- Bi₃Te₂S (P3̄m1): r2SCAN+rVV10 E_form -0.23 eV per atom
- ZnSrCl₄ (I4₁/a): r²SCAN computed direct band gap 5.19 eV
- CuCaSb (P6₃/mmc): r2SCAN+rVV10 net magnetic moment μ 0.00 μB per atom
- RhMn₃H (P6₃/mmc): r²SCAN mass per unit volume 7.68 g/cm3, atomization energy per atom 3.73 eV per atom, DOS at EF 0.511 per eV per atom
- rhombohedral Sb2Te3 (R-3m), sheet, 2 layers: r2SCAN+D3(BJ) cleaving energy 0.33 J/m2
- Co₃PrO₆ (Cm): r²SCAN E_form -1.91 eV per atom
- InHoS₃ (R32): r2SCAN+rVV10 mass per unit volume 5.33 g/cm3, signed distance to the hull of all other phases (positive above) 61 meV atom⁻¹
- BiSbTe₃, two-dimensional crystal, two monolayers in the same orientation, tellurium above tellurium: PBE+D3(BJ) bilayer binding energy 0.242 J/m2
- HgCsF₃ (Pm3̄m), in the unit cell of CsCdF₃: PBEsol conduction-band effective mass 0.32 m_e
- AlCoO₃ (R3̄): r²SCAN net magnetic moment μ 0.00 μB per atom
- Cr₂BaK₂O₈ (R3̄m): r²SCAN E_form -2.37 eV per atom
- rutile stannic oxide (P4₂/mnm): PBEsol+SOC hole eff. mass (directional harmonic avg.) 1.382 m_e
- Cs2CF6 (Fm-3m): HSE06 mean atomic volume 19.0 Å³ per atom
- Pd₃LiH₄ (Pm3̄m): PBEsol E_form -0.31 eV per atom
- germanium(II) sulfide (GeS) (P3̄m1): r2SCAN+D4 mass per unit volume 3.34 g/cm3, signed distance to the hull of all other phases (positive above) 102 meV atom⁻¹; vs measured: GeS (amorphous): density 3.31 g/cm³ (red-brown form, specific gravity)
- arsenopyrite-type RuSbTe: r²SCAN mass per unit volume 8.69 g/cm3, atomization energy per atom 4.06 eV per atom; vs measured: density 8.87 g/cm³ (arsenopyrite type, 298 K, X-ray density)
- Sr₂SiSe₃S (P2₁): HSE06 computed band gap Eg 3.28 eV
- Ni₃Hf₂Si (P6₃/mmc): r²SCAN mass per unit volume 11.35 g/cm3, signed distance to the hull of all other phases (positive above) 50 meV atom⁻¹, atomization energy per atom 5.88 eV per atom, DOS at EF 0.72 per eV per atom
- Cd₂Au₂Cs (I4/mmm): r2SCAN+rVV10, from the Fermi surface average unscreened plasma frequency 4.71 eV
- AuScSi (F4̄3m): HSE06 computed band gap Eg 0.63 eV
- barium magnesium niobium oxide (Ba₃MgNb₂O₉) (P3̄m1), ion: O, by: vacancy, directions: 1: a learned potential (on structures that it relaxed and DFT didn't) MLIP energy barrier for oxygen migration via the vacancy mechanism 0.67 eV
- rhombohedral germanium monotelluride, -3% uniaxial strain parallel to [11̄00]: SCAN mean atomic volume 26.1 Å³ per atom; vs measured: unstrained GeTe (Fm-3m): volume 26.81 Å³/atom (diffraction)
- Cd₂Ca (P6₃/mmc): r²SCAN mass per unit volume 5.90 g/cm3, DOS at EF 0.40 per eV per atom
- MnB₂O₄ (Pc), double counting: following, kelvin: 600: PBEsol+DMFT at 600 K proportion of states on the magnetic ions at the poorer edge of the DMFT band gap, defined as 0 if the gap is absent or set by a broad band 62 %, DMFT lasting moment m averaged over the Mn sites 4.9 Bohr magnetons